DFT results

elpasolite Cs2NaSbCl6 by DFT (PBE) => formation energy from the elements -1.60 eV per atom
RbIO3 in R3m by r2SCAN+rVV10 => static dielectric constant κ 7.3
AgSiF5 in I-4, gap: HSE06, wavelength: 589, thickness: 500 by DFT (r2SCAN) => calculated Kane energy EP of the lowest direct interband transition 0.02 eV
antifluorite K2Te, at 3 GPa by DFT (PBE) => calculated lowest direct band-gap energy E_dir 2.782 eV
Y2O3 in P-3m1, constrained to the La2O3 lattice by RPBE (remark: doubtful) => hole effective mass (harmonic mean over directions) 1.070 m0
Cs4Pu3O12 in C2/m by DFT (r2SCAN) => formation energy from the elements -2.39 eV per atom
Ra2SrMoO6 in I4/m by DFT (r2SCAN) => ρ 7.45 g/cc, cohesive energy Ec 5.56 eV per atom
Mo2BH in I4/mcm by DFT (r2SCAN) => ρ 8.74 g/cc, E_compound − E_competing phases 103 meV atom⁻¹, cohesive energy Ec 5.11 eV per atom, density of states at the Fermi level 0.41 per eV per atom
α-Sc, at 2 GPa by DFT (PBEsol) (remark: without LO-TO splitting) => highest Γ-point phonon frequency 248 1/cm [measured: Sc (P63/mmc) at ambient pressure: highest zone-centre phonon = 230.5 cm⁻¹ (inelastic neutron scattering)]
Mg3NF3 in Pm-3m, +2.4% biaxial strain in the (111) plane by PET-OMAD-S (machine-learned potential) => lowest ω_opt(Γ) (< 0 if imaginary) 179.6 1/cm, κl,avg (300 K) 14.21 W/m-K, κ_lat ⊥ c at room temperature 14.18 W/m-K, c-axis component of the lattice thermal conductivity tensor at room temperature 14.28 W/m-K, Tr(κL)/3 at room temperature with zero isotopic mass variance 14.46 W/m-K
gamma-CuBr, at 0.5 GPa by GW (G₀W₀@PBE) => calculated band gap 1.32 eV [measured: CuBr (γ, cubic, F-43m) at ambient pressure: band gap = 3.08 eV (direct, at low temperature)]
TlSbO3 in P-31c by DFT (r2SCAN) => magnetization M 0.00 μB/atom
BaSnS2 in P2_1/c by r2SCAN+rVV10 => ρ 4.74 g/cc, E_compound − E_competing phases 37 meV atom⁻¹, cohesive energy Ec 4.45 eV per atom [measured: density = 4.6298 g/cm³ (monoclinic, X-ray density)]
stannite Cu2CdGeTe4, constrained to the Cu2CdSnTe4 lattice by DFT (PBEsol) => calculated band gap 0.00 eV
Th2O2Te3 in P4mm by DFT (PBEsol) => average volume per atom 25.1 Å3/atom
Ti2CGe MAX phase by DFT (PBE) => average volume per atom 13.4 Å3/atom
NaAlSi in P4/nmm by r2SCAN+rVV10 => magnetization M 0.00 μB/atom
WTaCuAl5 in P4/mmm by DFT (PBEsol) (remark: without LO-TO splitting) => highest Γ-point phonon frequency 378 1/cm
InScAl2N4 in R-3m by DFT (PBEsol) => elastic-constant Debye temperature TD 787.8 K
GaAlP2 in P3m1, -1% uniaxial strain along [0001] by DFT (PBEsol) => average volume per atom 20.2 Å3/atom
Ni5H in I4/m by DFT (r2SCAN) => magnetization M 0.53 μB/atom
rutile-type CaBr2, (001) slab, 8.8 Å slab by DFT (PBE) => surface energy γ 0.27 J m⁻²
Cr2BPS6 in R3 by DFT (PBE) => maximum magnetic moment on an individual atom 2.50 μ_B, μ0M 0.00 T, energy advantage of parallel spin alignment over the best alternative arrangement -130 meV per magnetic atom
Ag2HgGeF8 in P2/m by hybrid DFT (HSE06) => calculated minimum vertical gap between the valence and conduction bands 2.84 eV